Computed values

| Compound | Space group | System | expt. | Functional | Remark | Result |
|---|---|---|---|---|---|---|
| Pnna GeAsSe(001) on Pm-3m Ca3BiN(100) | - | - | - | r2SCAN+rVV10 | - | work of separation (WoS) 1.15 J m-2; smallest cross-interface atomic separation 1.80 Å; interfacial dipole energy 2.06 eV |
| theta-Al2O3 | #12 | - | Al2O3 (R-3c): longitudinal speed of sound 10.85 km/s (Voigt-Reuss-Hill average of measured elastic constants); Al2O3 (phase not stated): Young's modulus 380 GPa (fibre), Poisson's ratio 0.25 (298 K, approximate, typical value), transverse speed of sound 6.41 km/s (298 K, zero-pressure intercept of fit to high-pressure data, sideband fluorescence); Al2O3 (α (corundum), R-3c): shear modulus 152 GPa (ceramic, 99.5% alumina, 3.87 g/cm3) | DFT-PBEsol | - | Hill-averaged shear modulus GH 102.7 GPa; polycrystalline Young's modulus (Hill) 261.7 GPa; Γ-point frequency of the computational cell's topmost phonon branch 819.6 cm^-1; Poisson's ratio (Hill) 0.275; polycrystalline P-wave velocity 9.592 km s⁻¹; polycrystalline shear wave velocity 5.347 km s⁻¹ |
| Sr2GaAlSe5 (strontium gallium aluminum selenide) | #36 | aluminum-site magnesium | - | r2SCAN+rVV10 with HSE06 band edges | further charges may be stable | ZPL (e⁻ capture at q = 0) 1.88 eV; Franck–Condon shift for electron capture at charge 0 0.71 eV; mean phonon energy of the q → q − 1 electron-capture transition with q = 0 23 meV; HR factor S, lower limit (e⁻ capture, charge state 0) 30.8; classical nonradiative multiphonon (NMP) barrier for electron capture in charge state 0 0.49 eV; peak photon energy emitted if electron capture by the 0 charge state is radiative 1.17 eV |
| V3CoN (vanadium cobalt nitride) | #63 | - | - | DFT (r2SCAN) | - | V-3d N(EF) per eV per V atom 0.82; Co-3d N(EF) per eV per Co atom 0.44; N-2p N(EF) per eV per N atom 0.039 |
| Hf2Co2Ga intermetallic | #71 | - | - | DFT (r2SCAN) | - | Hf-5d N(EF) per eV per Hf atom 0.73; Co-3d N(EF) per eV per Co atom 0.44; Ga-4s N(EF) per eV per Ga atom 0.013; Ga-4p N(EF) per eV per Ga atom 0.28 |
| stibiocolumbite (NbSbO4) | - | oxygen-site chlorine, site 4a at 0.08 0.7 0.44 | - | r2SCAN with HSE06 band edges | further charges may be stable | no. of unpaired e⁻ (charge +1) 0.00; no. of unpaired e⁻ (charge 0) 1 |
| UV3O10 (uranium vanadium oxide) | #2 | (001) slab, O termination above O, from the bulk band edges | - | r2SCAN+U | - | valence band maximum below the vacuum level 7.68 eV |
| MgPd4Cu intermetallic | #12 | - | - | DFT (r2SCAN) | - | Vzz at the Mg nucleus -0.20 ×10²¹ V/m²; electric field gradient asymmetry η at the magnesium nucleus 0.07; abs(CQ) for Mg 0.962 MHz; frequency of the uppermost Mg NQR line 0.288 MHz; Vzz at the Cu nucleus 0.99 ×10²¹ V/m²; electric field gradient asymmetry η at the copper nucleus 0.31 |